formula, space group, case, method, remark, result, measured
lithium uranium sulfide Li3US4, No. 13, -, r2SCAN meta-GGA, -, mean Bader basin volume (Li) 3.8 Å³; mean Bader basin volume (U) 18.0 Å³; mean Bader basin volume (S) 30.9 Å³, -
2D heterostructure MgAl2Se4/In2Se3-tet, -, -, r2SCAN+rVV10 with HSE06 band edges, -, electron barrier from the lower sheet into the upper 0.717 eV, -
intermetallic Nb2Mn3Al, No. 194, -, r2SCAN meta-GGA, -, formation energy -0.19 eV per atom, -
intermetallic Co2RuAl3, No. 123, -, r2SCAN meta-GGA, -, log moment slope with log volume 6.24; hydrostatic bulk modulus 182 GPa, -
Tm4(Te4O10)(SO4)4, No. 2, -, r2SCAN meta-GGA, -, electron effective mass 1.30 electron masses, -
iron cobalt boride Fe2CoB2, No. 71, -, r2SCAN meta-GGA, -, permittivity at 633 nm (ε1) -2.3; permittivity at 633 nm (ε2) 21, -
intermetallic Ba6CuAu3, No. 11, -, r2SCAN meta-GGA, -, energy above hull 63 meV/atom; cohesive energy 3.08 eV/atom; density 5.91 g/cm³; formation energy with spin-orbit coupling -0.442 eV/atom, -
BN, No. 187, -, rVV10, -, volume 9.1 Å³ per atom, BN (F-43m): volume 5.91 Å³/atom (diffraction)
CdMg3S2Te2, No. 6, "+1.5% biaxial strain in the (001) plane, other dimensions held", PET-MAD-S 1.6 (machine-learned potential), -, "energy relative to the unstrained cell 3.950 meV/atom; mean in-plane stress, positive in tension 1.433 GPa", -
hexagonal Re(10-11)/corundum-type Mg4Nb2O9(0001), -, -, r2SCAN+rVV10 with HSE06 band edges, this method failed a lab check: a barrier's change between two metals on one substrate, electron barrier 1.11 eV; hole barrier 4.14 eV, -
intermetallic Li2Pd, No. 191, -, "r2SCAN+rVV10, from the Fermi surface", -, mean plasma frequency 6.06 eV, -
(0001) CuAsO3 surface, No. 148, "top layer half a plane of As, then 3 O", r2SCAN meta-GGA, -, surface energy 0.29 J/m², -
yttrium scandium telluride Y2ScTe3, No. 71, -, r2SCAN+rVV10, -, bulk modulus 68 GPa, -
rubidium yttrium copper sulfide RbY2CuS4, No. 63, -, "an optimally tuned hybrid (PBE-based, with a spin-orbit correction)", -, "calculated excess of the least direct gap over the band gap, by the optimally tuned hybrid 0.16 eV", -
intermetallic Y7Hf, No. 225, -, r2SCAN meta-GGA, -, largest spin moment within a sphere 0.92 μB, -
K2Li(NH2)3, P42/m, holes, r2SCAN with spin–orbit coupling, "The holes are so heavy that they may hop rather than move in bands, which the calculation assumes", Seebeck coefficient at 600 K (doping 1e+18 per cm³) 823 μV/K; Seebeck coefficient at 600 K (doping 1e+19 per cm³) 624 μV/K; Seebeck coefficient at 600 K (doping 1e+20 per cm³) 426 μV/K; Seebeck coefficient at 600 K (doping 1e+21 per cm³) 227 μV/K, -
bismuth magnesium iron oxide BiMg2FeO6, No. 146, -, r2SCAN+U, -, largest spin moment within a sphere 3.97 μB, -
barium gold phosphide BaAuP, No. 194, -, r2SCAN+rVV10, -, resistivity times mean free path along worst axis 305 ×10⁻¹⁶ Ω m², -
ZnTaO3F, No. 2, Ta_Zn defect, HSE06 hybrid DFT, -, transition level above valence band (+3/+2) 4.24 eV; transition level below conduction band (+3/+2) 1.74 eV; transition level above valence band (+2/+1) 4.32 eV; transition level below conduction band (+2/+1) 1.65 eV; transition level above valence band (+1/0) 4.53 eV; transition level below conduction band (+1/0) 1.44 eV, -
intermetallic ScCu6In6, No. 71, -, r2SCAN meta-GGA, -, mean Bader charge (Sc) 1.45 e; mean Bader charge (Cu) -0.26 e; mean Bader charge (In) 0.01 e, -
Cs2CrI2Cl2, No. 64, -, r2SCAN+U+rVV10, -, site moments (Cr) 3.49 μB; site moments (I) -0.03 μB, -
ScMoO2, C2/c, -, r2SCAN+U, -, bulk modulus 141 GPa, -
potassium molybdenum nitride K3MoN3, No. 63, -, r2SCAN meta-GGA, -, gap slope with pressure 20.0 meV/GPa; calculated gap slope with log volume -1.05 eV; calculated least direct gap slope with log volume -1.16 eV; hydrostatic bulk modulus 52.5 GPa, -
TeSe3O9, Cc, -, r2SCAN meta-GGA, -, distance to the next valence band 0.00 eV, -
vanadium telluride V2Te, No. 129, -, HSE06 hybrid DFT, -, calculated band gap 0.00 eV, -
intermetallic Mg4Ni, No. 87, -, r2SCAN meta-GGA, -, unscreened plasma energy of free electrons 5.19 eV; least unscreened plasma energy over polarisations 4.95 eV; lowest plasmon 11.71 eV; plasmonic quality −ε1/ε2 at 633 nm 0.31; sunlight absorbed by an opaque piece 27 %; daylight through a 10 nm film 14 %, -
CuMgInTe3, Cm, -, r2SCAN+rVV10, -, formation energy -0.54 eV per atom, -
Hf3CoRu2, P4/mmm, -, r2SCAN with spin–orbit coupling, -, magnetic anisotropy constant 0.64 MJ/m³; magnetic anisotropy energy 0.40 meV per magnetic atom; spin magnetisation 0.13 T, -
lanthanum rhodium telluride La3Rh3Te4, No. 220, -, r2SCAN meta-GGA, -, plasma frequency 1.15 eV; rms Fermi velocity 1.00 ×10⁵ m/s; resistivity times mean free path 41.4 ×10⁻¹⁶ Ω m², -
SbNH3F6, No. 15, -, r2SCAN+rVV10, -, energy above hull 39 meV/atom; cohesive energy 3.65 eV/atom; density 3.66 g/cm³; formation energy with spin-orbit coupling -1.832 eV/atom, -
strontium cobalt nitride Sr2CoN2, No. 139, at 600 K, r2SCAN meta-GGA, -, median free path (heat carriers) 10 nm; median speed (heat carriers) 2.6 km/s; median lifetime (heat carriers) 4.1 ps, -
intermetallic Nb6SnBi, No. 200, -, r2SCAN meta-GGA, "metallic, and in good metals electrons carry most of the heat", bulk over shear modulus 3.19; longitudinal sound speed 4.97 km/s; transverse sound speed 2.34 km/s; mean sound speed 2.63 km/s; Debye temperature 294 K; minimum lattice thermal conductivity 0.76 W/(m K), -